Ti$_{2}$MnMgO$_{6}$ in R3
functional: HSE06
largest atomic moment: 4.16 μB
magnetisation: 0.00 T
lead of parallel spins over the best other order: -3 meV per magnetic atom

Mn4O7 in P-1
functional: r2SCAN
largest atomic moment: 3.15 μB
magnetisation: 0.00 T
lead of parallel spins over the best other order: -55 meV per magnetic atom

Ni$_{6}$Co$_{2}$LaCaB$_{2}$ in Cmmm
functional: r2SCAN
largest atomic moment: 1.81 μB
magnetisation: 0.00 T
size of the spin polarisation at Fermi level: 0.00 %
lead of parallel spins over the best other order: -60 meV per magnetic atom

WBiO$_{4}$ in P$\bar{1}$
functional: r2SCAN+U
largest atomic moment: 0.38 μB
magnetisation: 0.00 T
lead of parallel spins over the best other order: -13.5 meV per magnetic atom

Ni-diopside (NiCaSi$_{2}$O$_{6}$)
functional: r2SCAN+U
largest atomic moment: 1.73 μB
magnetisation: 0.00 T
lead of parallel spins over the best other order: -2 meV per magnetic atom

NiCs$_{2}$O$_{2}$ in I4/mmm
functional: r2SCAN+U
largest atomic moment: 1.34 μB
magnetisation: 0.00 T
lead of parallel spins over the best other order: -3 meV per magnetic atom

Cu$_{2}$KCl$_{4}$F in P4/mmm
functional: r2SCAN
largest atomic moment: 0.60 μB
magnetisation: 0.00 T
size of the spin polarisation at Fermi level: 0.00 %
lead of parallel spins over the best other order: -44 meV per magnetic atom

ScMn$_{2}$SbO$_{6}$ in R3
functional: r2SCAN+U
largest atomic moment: 4.18 μB
magnetisation: 0.00 T
lead of parallel spins over the best other order: -16.5 meV per magnetic atom
measured: ordered moment = 4.62 μB (for Mn, 4 K, neutron powder diffraction)

VWNi6 in Pmm2
functional: r2SCAN
remark: the magnetic order is undecided
largest atomic moment: 0.23 μB
magnetisation: 0.00 T
size of the spin polarisation at Fermi level: 0.00 %
lead of parallel spins over the best other order: -1 meV per magnetic atom

La16Ti11ReO48 in R-3
functional: r2SCAN+U
largest atomic moment: 1.32 μB
magnetisation: 0.00 T
lead of parallel spins over the best other order: -26 meV per magnetic atom

Cr$_{5}$O$_{12}$ in Pbcn
functional: r2SCAN+U
largest atomic moment: 2.33 μB
magnetisation: 0.00 T
lead of parallel spins over the best other order: -12 meV per magnetic atom

Ni2ZrO5 in Cmcm
functional: r2SCAN+U
largest atomic moment: 1.19 μB
magnetisation: 0.25 T
size of the spin polarisation at Fermi level: 100 %
lead of parallel spins over the best other order: 18 meV per magnetic atom